DFT results

When hexagonal AlTiCu2 in P63/mmc is calculated with r2SCAN, the abs. cross section per particle volume (small sphere in water, 400–700 nm) is 14 μm²/μm³ and the abs. cross section per particle volume (small sphere in water, 700–1350 nm) is 4.4 μm²/μm³.
We ran PBEsol+DMFT on orthorhombic Au2NiLa(110) in Cmcm (t_film = 11.5 Å) and found that its maximum long-time d-shell magnetic moment in the paramagnetic phase is 0.238 μB, its max. instantaneous d moment is 0.985 μB and its m*/m_band is 1.348.
We ran r2SCAN on Si-Al-Y-O-N glass (cation ratio Si:Al:Y = 41:36:23, N/(N+O) = 0.39) (remark: a learned potential made the glass) and found that its ΔE_form is -2.425 eV per atom.
We ran r2SCAN on ZrAl3-type InPd3 ((001) in-plane biaxial strain of +0.5%) and found that its a is 4.109 angstrom, its c-axis lattice parameter is 15.25 angstrom, its mass density is 11.20 g/cm^3, its nearest-neighbor distance averaged over all atoms is 2.798 angstrom, its shortest Pd nearest-neighbour distance is 2.793 angstrom and its distance from Pd to its farthest first-shell neighbor is 2.906 angstrom.
We ran r2SCAN on monoclinic TlHSO4 in P21/m and found that its electron effective mass at 10° from c* is 0.55 m0, its electron effective mass along b is 0.64 m0 and its me* at 10° from a is 0.73 m0.
We ran r2SCAN on monoclinic V5RbSe8 in C2/m and found that its mass density is 5.29 g/cm^3.
We ran r2SCAN+rVV10 on tetragonal WNi2Se4 in I-42m and found that its density of electronic states at εF is 0.58 per eV per atom.
We ran r2SCAN on monoclinic GaYGe in Cc and found that its reflectivity at 450 nm is 47 %, its reflectivity at 550 nm is 49 %, its reflectivity at 633 nm is 53 % and its reflectivity at 650 nm is 53 %.
We ran r2SCAN+rVV10 on the Bi(0001)/Mo-terminated Mo2B(001) interface and found that its separation work is 2.39 J/m2, its W_adh (upper limit 2 × metal surface energy) is 0.62 J/m2, its wetting angle θ is 0 degrees and its interfacial distance is 2.08 angstrom.
When inverse spinel Zn2SnO4 in Imma is calculated with r2SCAN, the mean onsite force constant of the zinc atoms is 149 N/m, the mean onsite force constant of the tin atoms is 437 N/m and the mean onsite force constant of the oxygen atoms is 203 N/m.
We ran r2SCAN on monoclinic ZrCu2Sr2S5 in C2/m and found that its stiffness matrix element C44 is 30.9 GPa, its stiffness matrix element C55 is 32.5 GPa, its stiffness matrix element C66 is 44.6 GPa, its stiffness matrix element C15 is 0.3 GPa, its stiffness matrix element C25 is 1.3 GPa and its stiffness matrix element C35 is -4.6 GPa.
When monoclinic NiBSe3 in C2/m is calculated with r2SCAN, the band gap Eg neglecting spin-orbit coupling (r2SCAN) is 0.12 eV.
We ran r2SCAN on monoclinic Sn2Hf3S8 in C2/m and found that its tin electric field gradient (Vzz) is -6.13 ×10²¹ V/m² and its EFG asymmetry parameter η at the Sn site is 0.52.
We ran r2SCAN on CaMoRuP2 in I-4m2 and found that its imaginary part of the dielectric constant due to interband transitions at 3 eV is 12 and its imaginary part of the dielectric constant due to interband transitions at 5 eV is 8.5.
We ran r2SCAN on tetragonal ordered Hf0.5Ti0.5B2(100) in I-4m2 (t_film = 4.8 Å) and found that its theoretical energy gap is 0.00 eV.
When hexagonal SnAu in P6/mmm is calculated with HSE03 (remark: doubtful: it relaxed to a cell whose proportions differ from the given one's by over 8%), the mean atomic volume is 24.4 A^3/atom. Experiment gives SnAu (P63/mmc) a volume of 22.35 Å³/atom (diffraction).